How well do first-principles methods describe B2 YMg (Pm-3m)?

Bulk modulus
- calculated, PBE0: 45.1 GPa
- calculated, LAK: 46 GPa
- calculated, LDA: 46.22 GPa
- calculated, HSE06+D3: 46.9 GPa
- calculated, r²SCAN+rVV10: 44.8 GPa
- calculated, PBE: 41.41 GPa
- calculated, PBE+D3: 42.5 GPa
- calculated, r²SCAN0: 46.1 GPa
- calculated, revPBE+D3: 42 GPa
- calculated, PBEsol: 43.33 GPa
- calculated, HSE06: 44.17 GPa
- calculated, MACE-MPA-0 (machine-learned potential): 43.16 GPa
- calculated, vdW-DF3-opt2: 41.7 GPa
- calculated, r2SCAN: 44 GPa
- lab: 42 GPa (Voigt average from measured stiffnesses)

Shear modulus
- calculated, CHGNet 0.3.0 (machine-learned potential): 8.92 GPa
- calculated, PBE: 21.1 GPa
- calculated, SCAN: 25.6 GPa
- calculated, HSEsol: 26.5 GPa
- calculated, PBEsol: 21.2 GPa
- calculated, PBE0: 28 GPa
- calculated, revPBE: 21.2 GPa
- calculated, rVV10: 21.4 GPa
- calculated, HSE06: 27 GPa
- calculated, vdW-DF3-opt2: 21.1 GPa
- calculated, MACE-MPA-0 (machine-learned potential): 28 GPa
- calculated, r2SCAN: 26 GPa
- calculated, LDA: 22.19 GPa
- calculated, r²SCANh: 27.2 GPa
- lab: 26.8 GPa (Voigt average from measured stiffnesses)

C11
- calculated, vdW-DF2: 50.4 GPa
- calculated, rev-vdW-DF2: 52.2 GPa
- calculated, vdW-DF3-opt2: 52.5 GPa
- calculated, revPBE: 52.1 GPa
- calculated, PBE0: 62.3 GPa
- calculated, r2SCAN: 60 GPa
- calculated, PBE: 52.7 GPa
- calculated, PBEsol: 53.65 GPa
- calculated, MACE-MPA-0 (machine-learned potential): 62.91 GPa
- calculated, HSE12+SOC: 61.42 GPa
- calculated, HSE06: 60.76 GPa
- calculated, r²SCAN0: 61.8 GPa
- calculated, LDA: 57.22 GPa
- calculated, r²SCAN+rVV10: 59.9 GPa
- lab: 53.3 GPa

Lattice constant a
- calculated, vdW-DF3-opt2: 3.769 Å
- calculated, BLYP: 3.828 Å
- calculated, PBE0: 3.815 Å
- calculated, BEEF-vdW: 3.804 Å
- calculated, RPBE: 3.848 Å
- calculated, PBE+D3: 3.747 Å
- calculated, HSEsol: 3.784 Å
- calculated, revPBE: 3.837 Å
- calculated, r2SCAN: 3.813 Å
- calculated, PBEsol: 3.758 Å
- calculated, HSE06: 3.815 Å
- calculated, rev-vdW-DF2: 3.776 Å
- calculated, PBE: 3.801 Å
- calculated, LDA: 3.705 Å
- lab: 3.796 Å (experiment quoted from Pearson's Handbook)
- lab: 3.789 Å (diffraction)
- lab: 3.8 Å (cubic, phase in as-cast multiphase Mg-Ca-Mn-Zr-Y alloy, XRD)

Formation energy
- calculated, PET-OMAD-S (machine-learned potential): -0.103 eV/atom
- calculated, SevenNet-0 (machine-learned potential): -0.11 eV/atom
- calculated, HSE06: -0.147 eV/atom
- calculated, r²SCAN+rVV10: -0.111 eV/atom
- calculated, r²SCAN+D3: -0.113 eV/atom
- calculated, revPBE: -0.108 eV/atom
- calculated, SCAN: -0.111 eV/atom
- calculated, r2SCAN: -0.113 eV/atom
- calculated, PBE0: -0.115 eV/atom
- calculated, MACE-MPA-0 (machine-learned potential): -0.11 eV/atom
- calculated, PBEsol: -0.102 eV/atom
- calculated, RPA@r²SCAN: -0.17 eV/atom
- calculated, LDA: -0.103 eV/atom
- calculated, PBE: -0.11 eV/atom
- lab: -25.3 kJ/mol, or -0.131 eV per atom (formation enthalpy, by calorimetry)
- lab: -25.2 kJ/mol, or -0.1306 eV/atom (formation enthalpy, powder)

Melting point
- calculated, PBEsol: 1088 K
- lab: 950 °C, or 1223 K